Simulation summary

crystal	space group	case	method	remark	result	measured
In3AlSb4	P-43m	Sb on In's site	DFT-HSE06	further charges may be stable	ε(+2/+1) − Ev 0.43 eV; Ec − ε(+2/+1) 0.40 eV; ε(+1/0) − Ev 0.75 eV; donor ionization energy (+1/0) 0.09 eV	-
YAlGeO5	Pbam	-	DFT-r2SCAN	-	mean net atomic charge of Y from Bader analysis 2.28 e; mean net atomic charge of Al from Bader analysis 2.59 e; mean net atomic charge of Ge from Bader analysis 2.51 e; mean net atomic charge of O from Bader analysis -1.48 e	-
Bi2NdO4Cl(102) surface	P4/mmm	top layer O, then O and Bi	DFT-r2SCAN	-	outward displacement of the outermost O atoms relative to the slab centre -0.25 Å	-
Mo2Ti2N5	C2/m	non-spin-polarized	DFT-r2SCAN	-	mean atomic volume 10.2 Å³/atom	-
AlSc6N7	Immm	biaxial ε∥ = -0.8%, (001) plane	DFT-r2SCAN	-	elastic strain energy 2.248 meV/atom; mean in-plane normal stress in the tension-positive convention -4.160 GPa	-
Li3SrMnN3	R-3	-	DFT-r2SCAN	-	bulk modulus B 87 GPa	-
CoCaSi(100) surface	P4/nmm	thickness t = 9.7 Å	DFT-HSE06	doubtful: it includes the strain energy of another functional's geometry	surface energy 1.46 J/m²	-
Ca5YGa6	Immm	-	DFT-r2SCAN	-	bare Drude plasma energy 4.79 eV; minimum unscreened plasma energy over polarizations 4.51 eV; first (lowest) plasmon energy 11.48 eV; quasi-static Q_LSPR (−ε1/ε2) at 633 nm 0.37; total solar absorptance of an opaque surface 35 %; visible light transmission (VLT) through a 10 nm film 27 %	-
SrGe5	Imma	-	DFT-r2SCAN	-	imaginary dielectric function ε2 (interband only) at 0.5 eV 31; imaginary dielectric function ε2 (interband only) at 0.75 eV 28; imaginary dielectric function ε2 (interband only) at 1 eV 24; imaginary dielectric function ε2 (interband only) at 1.25 eV 21; imaginary dielectric function ε2 (interband only) at 1.5 eV 25; imaginary dielectric function ε2 (interband only) at 2 eV 29	-
Ca2I3Br	P-3m1	-	r2SCAN-L	-	calculated Eg (direct) 3.015 eV	-
ordered Sc0.25Ga0.75N	Cm	for T = 300 K	DFT-r2SCAN	-	frequency at which the normalised accumulated lattice thermal conductivity reaches 50% 102 cm^-1; frequency at which the normalised accumulated lattice thermal conductivity reaches 90% 195 cm^-1	-
Cu3Au3Zn2	Immm	-	DFT-r2SCAN	-	absorption cross section per unit volume of a small sphere in water from 400 to 700 nm 26 μm²/μm³; absorption cross section per unit volume of a small sphere in water from 700 to 1350 nm 1.2 μm²/μm³	-
LiSr2BiO	P4/mmm	-	DFT-r2SCAN	-	mean atomic volume 24.0 Å³/atom	-
GeSe2O6	P21/c	-	DFT-HSE06	-	calculated Eg^dir 5.86 eV; calculated fundamental gap including spin–orbit effects 5.82 eV	band gap 5.27 eV (powder, optical diffuse reflectance)
chalcopyrite ZnGeP2	-	conduction-band electrons	r2SCAN + SOC	-	max. power factor/τ (T = 300 K) 20 ×10¹⁰ W/(m K² s); max. power factor/τ (T = 600 K) 67 ×10¹⁰ W/(m K² s); max. power factor/τ (T = 900 K) 120 ×10¹⁰ W/(m K² s)	-
In2Te3	I41md	-	r2SCAN+rVV10	-	heat of formation -0.38 eV per atom	In2Te3 (β, F-43m): formation enthalpy -199 kJ/mol